DFT-r2SCAN run on NaSbF6 (Fm-3m), +3% uniaxial strain along [111] finished: lattice constant a = 8.288 Å, density = 3.023 g/cm³, mean distance to the nearest neighbour = 1.937 Å [expt.: unstrained NaSbF6 (NaSbF6 type, cubic, Fm-3m): a = 8.184 Å]
DFT-PBEsol run on body-centered cubic potassium metal, P = 4 GPa finished: lattice constant a = 4.474 Å, density = 1.450 g/cm³, mean distance to the nearest neighbour = 3.875 Å, shortest distance from K to its first shell of neighbours = 3.875 Å, longest distance from K to its first shell of neighbours = 3.875 Å, change in volume = -36.65 % [expt.: K (Im-3m) at ambient pressure: a = 5.344 Å; K (cubic, Im-3m) at ambient pressure: density 0.86 g/cm³ (293 K)]
DFT-PBEsol run on rock-salt tantalum monocarbide (Fm-3m) finished: lattice constant a = 4.440 Å, density = 14.65 g/cm³, mean distance to the nearest neighbour = 2.220 Å, shortest distance from Ta to its first shell of neighbours = 2.220 Å, longest distance from Ta to its first shell of neighbours = 2.220 Å [expt.: a = 4.45 Å, density 14.5 g/cm³ (NaCl type, X-ray density)]
DFT-PBEsol run on NiAs-type IrSn (P63/mmc), -1.6% biaxial strain in the (0001) plane finished: lattice constant a = 3.917 Å, lattice constant c = 5.674 Å, density = 13.70 g/cm³, mean distance to the nearest neighbour = 2.669 Å, shortest distance from Ir to its first shell of neighbours = 2.669 Å, longest distance from Ir to its first shell of neighbours = 2.837 Å [expt.: unstrained IrSn (NiAs type, P63/mmc): a = 3.988, c = 5.567 Å (298 K)]
DFT-PBEsol run on boron nitride (BN) (F-43m), P = 20 GPa finished: lattice constant a = 3.551 Å, density = 3.681 g/cm³, mean distance to the nearest neighbour = 1.538 Å, shortest distance from B to its first shell of neighbours = 1.538 Å, longest distance from B to its first shell of neighbours = 1.538 Å, change in volume = -4.632 % [expt.: BN (cubic, zincblende, F-43m) at ambient pressure: density 3.48 g/cm³ (theoretical density); BN (zinc blende, F-43m): a = 3.615 Å (high-pressure form)]
DFT-r2SCAN run on K2Zn6O7 (P4_2/mnm) finished: lattice constant a = 10.85 Å, lattice constant c = 3.326 Å, density = 4.944 g/cm³, mean distance to the nearest neighbour = 2.039 Å, shortest distance between two atoms = 1.867 Å
DFT-PBEsol run on rock-salt calcium monoselenide (Fm-3m) finished: lattice constant a = 5.868 Å, density = 3.913 g/cm³, mean distance to the nearest neighbour = 2.934 Å, mean distance from Se to its 6 nearest neighbours = 2.934 Å [expt.: a = 5.91 Å (rocksalt), density 3.8 g/cm³ (cubic, 298 K)]
DFT-PBEsol run on B20 cobalt monosilicide finished: lattice constant a = 4.386 Å, density = 6.849 g/cm³, mean distance to the nearest neighbour = 2.298 Å, shortest distance from Co to its first shell of neighbours = 2.298 Å, longest distance from Co to its first shell of neighbours = 2.698 Å [expt.: a = 4.44 Å (FeSi type (B20)), density 6.56 g/cm³ (300 K)]
DFT-PBEsol run on B2 CuZn finished: lattice constant a = 2.908 Å, density = 8.701 g/cm³, mean distance to the nearest neighbour = 2.519 Å [expt.: a = 2.95 Å (β' (β-brass), CsCl type, 298 K), density 8.32 g/cm³ (zhanghengite, calculated from X-ray cell)]
DFT-PBE run on ε-silver vanadium oxide (C2/m), +3% strain applied along the [001] axis finished: lattice constant a = 15.63 Å, lattice constant b = 3.529 Å, lattice constant c = 9.860 Å, density = 4.596 g/cm³, mean distance to the nearest neighbour = 1.797 Å, shortest distance from Ag to its first shell of neighbours = 2.353 Å [expt.: Ag2V4O11 (C2/m): a = 15.48, b = 3.582, c = 9.537 Å (on the paper's own axes)]
PBE+D3(BJ) run on SbTe (P-3m1), P_Te (site 3 of 3), 1 in every 18 substituted finished: lattice constant a = 4.251 Å, lattice constant c = 23.40 Å, mean distance from the doped site to its 6 nearest neighbours = 3.008 Å, change in volume per atom = -1.712 %
DFT-PBEsol run on ordered Sr1.5Ca1.5Hg2 (Amm2), Al_Hg (site 3 of 3), 12.5% Al-doped finished: lattice constant a = 4.434 Å, lattice constant b = 12.18 Å, lattice constant c = 11.95 Å, mean distance from the doped site to its 9 nearest neighbours = 3.301 Å, change in volume per atom = 0.026 %
DFT-PBEsol run on ordered W0.25Mo0.75N (P-6m2) finished: lattice constant a = 2.835 Å, lattice constant c = 11.34 Å, density = 11.11 g/cm³, mean distance to the nearest neighbour = 2.141 Å
DFT-PBE run on ScVC2 (R-3m), (10-10)-plane biaxial strain: -2.4% finished: lattice constant a = 3.085 Å, lattice constant c = 15.04 Å, density = 4.916 g/cm³, mean distance to the nearest neighbour = 2.116 Å, shortest distance from V to its first shell of neighbours = 2.075 Å, longest distance from V to its first shell of neighbours = 2.115 Å
DFT-PBEsol run on ordered InP0.5Sb0.5 (R3m) finished: lattice constant a = 4.384 Å, lattice constant c = 43.06 Å
DFT-PBEsol run on HgAlInTe4 (C2) finished: lattice constant a = 8.660 Å, lattice constant b = 12.21 Å, lattice constant c = 6.125 Å, density = 6.182 g/cm³, mean distance to the nearest neighbour = 2.688 Å, mean distance from Al to its 4 nearest neighbours = 2.636 Å
PBE+D3(BJ) run on ordered W0.25Mo0.75S0.25Se1.75 (P3m1), I_Se (site 1 of 7), 1 in every 21 substituted finished: lattice constant a = 3.265 Å, lattice constant c = 25.51 Å, mean distance from the doped site to its 3 nearest neighbours = 2.766 Å, change in volume per atom = 0.959 %
DFT-PBEsol run on hcp elemental silver, P = 3 GPa finished: lattice constant a = 2.829 Å, lattice constant c = 4.699 Å, density = 11.00 g/cm³, mean distance to the nearest neighbour = 2.829 Å, shortest distance from Ag to its first shell of neighbours = 2.829 Å, longest distance from Ag to its first shell of neighbours = 2.861 Å [expt.: Ag (P63/mmc) at ambient pressure: a = 2.93, c = 4.79 Å (diffraction); Ag (cubic, Fm-3m) at ambient pressure: density 10.49 g/cm³]
PBE+D3(BJ) run on CdI2, sheet, two layers, turned 180°, I over a deeper I finished: lattice constant a = 4.239 Å, mean distance to the nearest neighbour = 2.999 Å, height between the outermost atoms = 10.33 Å, spacing of the two layers' centres = 6.862 Å
DFT-r2SCAN run on Na2CuF4 (P2_1/c) finished: lattice constant a = 3.256 Å, lattice constant b = 9.182 Å, density = 3.704 g/cm³, mean distance to the nearest neighbour = 2.016 Å, β of the conventional cell = 92.15 ° [expt.: a = 3.267 Å (single crystal, single-crystal X-ray diffraction, on the paper's own axes)]
DFT-PBEsol run on NiAs-type palladium monoantimonide, (0001)-plane biaxial strain: +2% finished: lattice constant a = 4.169 Å, lattice constant c = 5.464 Å, density = 9.213 g/cm³, mean distance to the nearest neighbour = 2.750 Å, shortest distance from Sb to its first shell of neighbours = 2.768 Å, longest distance from Sb to its first shell of neighbours = 2.768 Å [expt.: unstrained PdSb (sudburyite, P63/mmc): a = 4.079, c = 5.587 Å, density 9.37 g/cm³]
DFT-PBEsol run on hexagonal cadmium(II) selenide, (0001)-plane biaxial strain: -2% finished: lattice constant a = 4.221 Å, lattice constant c = 7.160 Å, density = 5.754 g/cm³, mean distance to the nearest neighbour = 2.616 Å, shortest distance from Cd to its first shell of neighbours = 2.616 Å, longest distance from Cd to its first shell of neighbours = 2.629 Å [expt.: unstrained CdSe (hexagonal, P63mc): density 5.655 g/cm³ (single crystal, 298 K); unstrained CdSe (hexagonal, point group 6mm, P63mc): a = 4.3 Å (single crystal)]
DFT-PBEsol run on epsilon-Ti2N (P42/mnm), +1.2% biaxial strain in the (001) plane finished: lattice constant a = 4.962 Å, lattice constant c = 2.985 Å, density = 4.958 g/cm³, mean distance to the nearest neighbour = 2.061 Å, shortest distance from Ti to its first shell of neighbours = 2.061 Å, longest distance from Ti to its first shell of neighbours = 2.088 Å [expt.: unstrained Ti2N (P42/mnm): a = 4.945, c = 3.034 Å (database), density 4.91 g/cm³ (X-ray density)]
DFT-PBEsol run on B2 ruthenium monoaluminide, P = 2.5 GPa finished: lattice constant a = 2.965 Å, density = 8.160 g/cm³, mean distance to the nearest neighbour = 2.567 Å, shortest distance from Al to its first shell of neighbours = 2.567 Å, longest distance from Al to its first shell of neighbours = 2.567 Å, change in volume = -1.105 % [expt.: RuAl (Pm-3m) at ambient pressure: a = 2.992 Å (quoted from Fleischer et al.); RuAl (CsCl type (B2), Pm-3m) at ambient pressure: density 7.87 g/cm³ (theoretical density)]